First-principles data

| Formula | Space group | Case | Method | Remark | Result | expt. |
|---|---|---|---|---|---|---|
| CaY8 | I4/mmm | - | r2SCAN | - | states at the Fermi level 1.00 per eV per atom | - |
| Pd5Au7 | C2/m | - | r2SCAN | - | reflectance (450 nm) 54 %; reflectance (550 nm) 59 %; reflectance (633 nm) 62 %; reflectance (650 nm) 63 % | - |
| Ca2Sb2O7 | Imma, No. 74 | - | r2SCAN, quasi-harmonic to first order | - | mean linear thermal expansion at 300 K by r2SCAN 7.52 10⁻⁶/K; mean linear thermal expansion from 300 to 1000 K by r2SCAN 8.9 10⁻⁶/K; mean Grüneisen parameter at 300 K by r2SCAN 1.39; thermal pressure coefficient at 300 K by r2SCAN 3.42 MPa/K | linear thermal expansion coefficient = 9.07 10⁻⁶/K (298 to 1273 K, in situ high-temperature powder X-ray diffraction) |
| Sb2S3 | C2/m, No. 12 | S_Sb defect, site 4i at 0.01 0 0.29 | r2SCAN+rVV10 with HSE06 band edges | further charges may be stable | zero phonon line (electron capture at charge +1) 1.05 eV; classical barrier to nonradiative capture (electron capture at charge +1) 0.00 eV | - |